Calculated properties

crystal, space group, system, theory, remark, result, measured
"Al(100)/AlInP2(001) [zincblende (100)] interface, lattice match 4", -, -, r2SCAN+rVV10, this method failed a lab check: work of separation, work of separation W_sep 1.19 J m-2, -
Na3AsS3, P213, N atom occupying a S lattice site (N(S)), r2SCAN with HSE06 band edges, -, PL band width W(300 K) for electron capture by the 0 state 0.52 eV, -
ZnMn2SnO6, R3, -, HSE06, -, computed band gap Eg 1.52 eV, -
Hf8RhPd3, P4/mmm, -, r2SCAN, -, imaginary part of the interband dielectric function at 0.5 eV 47; imaginary part of the interband dielectric function at 0.75 eV 35; imaginary part of the interband dielectric function at 1 eV 25; imaginary part of the interband dielectric function at 1.25 eV 25; imaginary part of the interband dielectric function at 1.5 eV 23; imaginary part of the interband dielectric function at 2 eV 26, -
Mg4Pd5Cu, P4/mmm, -, r2SCAN, -, volume-normalized absorption cross section of a small nanosphere in water (400–700 nm) 27 μm²/μm³; volume-normalized absorption cross section of a small nanosphere in water (700–1350 nm) 4.1 μm²/μm³, -
amorphous Co65B29Nb6, -, -, r2SCAN, a learned potential made the glass, volumetric mass density 8.151 g/cm³; formation energy E_f -0.062 eV atom⁻¹, -
chalcopyrite CuBSe2, -, under biaxial strain of +1.5% in the (001) plane, HSE06, -, computed smallest direct gap 2.313 eV, -
Ca4O4BrCl3, Cm, -, rVV10, -, mh* (harmonic average over directions) 2.399 m₀; maximum phonon frequency at Γ (simulation cell) 818.9 1/cm; formation energy referenced to the C2/m phases of CaOCl and CaOBr 1.177 meV atom⁻¹, -
La2RuGe, Amm2, -, optB88-vdW, -, formation energy from the elements -0.58 eV atom⁻¹, -
alpha-quartz GeO2, P3121, F on O's site next to Si on Ge's site, HSE06, shallow levels aren't counted, highest charge state in which the defect is stable 1 e, -
BaO, P63/mmc, -, r2SCAN, without LO-TO splitting, highest-frequency Γ mode without LO–TO splitting 418 1/cm, BaO (Fm-3m): highest zone-centre phonon = 146 cm⁻¹ (infrared TO mode)
Sr3Ga2O6, I4/mmm, -, r2SCAN, -, lattice vibrational free energy at 50 K 54 meV atom⁻¹; lattice vibrational free energy at 100 K 52 meV atom⁻¹; lattice vibrational free energy at 200 K 41 meV atom⁻¹; lattice vibrational free energy at 298 K 21 meV atom⁻¹; lattice vibrational free energy at 600 K -78 meV atom⁻¹; lattice vibrational free energy at 1000 K -267 meV atom⁻¹, -
bixbyite-type Tm2S3, -, -, r2SCAN, -, S-site Vzz -1.43 ×10²¹ V/m²; EFG asymmetry parameter η at the S site 0.78; S quadrupolar coupling constant CQ (absolute value) 2.40 MHz; highest S NQR frequency 1.32 MHz, -
Mg2Au5Ga, I4/mmm, -, r2SCAN, -, mean Bader basin volume V_Bader of Mg 5.6 Å^3; mean Bader basin volume V_Bader of Au 22.2 Å^3; mean Bader basin volume V_Bader of Ga 15.6 Å^3, -
NaCl-type LuBi, -, -, r2SCAN+rVV10, -, maximum phonon frequency 129 1/cm; average phonon frequency ⟨ω⟩ 90 1/cm; first-moment Debye temperature 172 K; widest gap in the phonon density of states 0 1/cm; zero-point vibrational energy 16.7 meV atom⁻¹; constant-volume specific heat capacity at 298 K 0.128 J/g·K, -
Nb2Ni3Al, P63/mmc, -, r2SCAN, -, real relative permittivity (n² − k²) at 633 nm -0.88; imaginary part of the dielectric constant at a wavelength of 633 nm 30, -
monoclinic KGdW2O8, -, -, r2SCAN, -, compression modulus 100 GPa, -
KNaPaBr6, P-31c, -, HSE06, -, computed Eg^dir 3.40 eV, -
Zr2Ga2Al, Fdd2, -, r2SCAN, -, average Bader charge of Zr 1.24 e; average Bader charge of Ga -1.45 e; average Bader charge of Al 0.42 e, -
LiRbHgTe, F-43m, -, r2SCAN, -, average volume per atom 32.3 Å3/atom, -
Zr3Ru4In, R-3m, "(01-12) facet, ZrIn termination above 2 Ru", r2SCAN, -, workfunction 3.79 eV, -
monoclinic K3Fe(CN)6, P21/c, -, r2SCAN, -, E above hull 118 meV atom⁻¹; cohesive energy 5.29 eV atom⁻¹; ρ_calc 1.88 g/cm³, density = 1.89 g/cm³ (monoclinic)
Sc8AsSe4S3, R-3m, -, r2SCAN, -, unscreened plasma energy of the conduction electrons 3.65 eV; lowest principal unscreened plasma frequency 2.88 eV; energy of the lowest plasmon mode 18.75 eV; −ε′/ε″ (633 nm) 0.71; solar absorptance of an opaque sample 47 %; daylight transmittance of a 10 nm film 69 %, -
Al4SiC4, P63mc, positive charge carriers (holes), r2SCAN+SOC, -, absolute Seebeck coefficient S(T = 900 K) at doping level N = 1e+18 cm⁻³ 764 μV K⁻¹; absolute Seebeck coefficient S(T = 900 K) at doping level N = 1e+19 cm⁻³ 572 μV K⁻¹; absolute Seebeck coefficient S(T = 900 K) at doping level N = 1e+20 cm⁻³ 373 μV K⁻¹; absolute Seebeck coefficient S(T = 900 K) at doping level N = 1e+21 cm⁻³ 172 μV K⁻¹, -
Rh2VAl, I4/mmm, -, r2SCAN, -, Rh-site Vzz 3.92 ×10²¹ V/m²; EFG asymmetry parameter η at the Rh site 0.00; V-site Vzz 5.13 ×10²¹ V/m²; EFG asymmetry parameter η at the V site 0.00; V quadrupolar coupling constant CQ (absolute value) 6.45 MHz; highest V NQR frequency 1.38 MHz, -
Zr9Mo4Ni, P63/mmc, -, r2SCAN, -, "plasma frequency ωp 1.91 eV; rms electron group velocity at EF 1.72 ×10⁵ m/s; resistivity–mean free path product (ρλ) 26.3 ×10⁻¹⁶ Ω m²; ωp,min 1.79 eV; largest intraband plasma frequency 2.13 eV; resistivity scaling figure of merit ρλ for the best axis 22.0 ×10⁻¹⁶ Ω m²", -
SrYAgTe3, Pnma, -, r2SCAN+rVV10, -, mean phonon frequency ⟨ω⟩ for Ag atoms 80 1/cm; mean phonon frequency ⟨ω⟩ for Sr atoms 97 1/cm; mean phonon frequency ⟨ω⟩ for Y atoms 131 1/cm; mean phonon frequency ⟨ω⟩ for Te atoms 100 1/cm, -
SrSb2O6, P63/mcm, at 600 K, r2SCAN, -, intragrain lattice thermal conductivity along a for a grain size of 100 nm 4.9 W/m-K; b-axis κph within one 100 nm crystallite 4.9 W/m-K; intragrain lattice thermal conductivity along c for a grain size of 100 nm 2.1 W/m-K, -
MgZrAu6, C2/m, "neutral Au vacancy (V(Au)) (next to 8 Au, 2 Mg and 2 Zr), 32-atom host supercell, chemical potentials taken from the elemental phases", TM, doubtful: it includes the strain energy of another functional's geometry, ΔEf 1.60 eV, -
CsRh(SO4)2, P-3, -, r2SCAN, -, Cs-site Vzz 3.86 ×10²¹ V/m²; EFG asymmetry parameter η at the Cs site 0.00; Cs quadrupolar coupling constant CQ (absolute value) 0.320 MHz; highest Cs NQR frequency 0.069 MHz; Rh-site Vzz -2.03 ×10²¹ V/m²; EFG asymmetry parameter η at the Rh site 0.00, -
LaGa2, I41/amd, -, r2SCAN, -, average imaginary part of the interband relative permittivity (800–2500 nm) 15, -
In2B3N5, I-4m2, -, PBEsol, without LO-TO splitting, highest-frequency Γ mode without LO–TO splitting 1020 1/cm, -